First-principles data

| formula | symmetry | case | functional | volume per atom [A^3/atom] | experiment |
|---|---|---|---|---|---|
| SrAgSn | P63/mmc | - | r²SCAN | 28.9 | - |
| CsVF₆ (cesium hexafluorovanadate(V)) | R3̄m | - | r2SCAN+rVV10 | 16.9 | - |
| Na₂W₂O₇ (disodium ditungstate) | Cmce | - | r2SCAN+rVV10 | 14.0 | volume 14.36 Å³/atom (diffraction) |
| Ta₂Si₃Te | Cmcm | - | r2SCAN+rVV10 | 17.9 | - |
| chalcopyrite TlCuTe₂ | - | - | r²SCAN | 31.5 | - |
| powellite (calcium molybdenum oxide) | - | - | HSE06 | 13.1 | volume 12.98 Å³/atom (diffraction) |
| LuZnPSe | P3m1 | - | r²SCAN | 21.8 | - |
| BaAlSiH | P-3m1 | - | r2SCAN+D3 | 21.1 | - |
| Sr₄NiPdCu₂ | Pmma | - | r²SCAN | 31.1 | - |
| defect chalcopyrite zinc aluminum selenide | - | - | r2SCANh | 24.1 | volume 23.58 Å³/atom (diffraction) |
| In₃Sb₃SeTe₄S₄ | Cm | - | MACE-MPA-0+D3(BJ) (machine-learned potential) | 27.1 | - |
| CrSi₂ (chromium disilicide) | I4/mmm | - | PBE | 11.9 | CrSi2 (P6422): volume 12.02 Å³/atom (diffraction) |
| YPd3H | Pm-3m | - | r²SCAN | 14.2 | - |
| zinc-blende aluminium arsenide | F4̄3m | uniaxial strain ∥ [111]: +1.5% | PET-MAD-S 1.6 (machine-learned potential) | 23.1 | unstrained AlAs (F-43m): volume 22.67 Å³/atom (diffraction) |
| Be₂CrF₆ | I4/m | - | r2SCAN+U | 14.4 | - |
| TcBr₄ (technetium(IV) bromide) | I4/mmm | - | r2SCAN+rVV10 | 28.1 | TcBr4 (Pbca): volume 28.38 Å³/atom (157 K, diffraction) |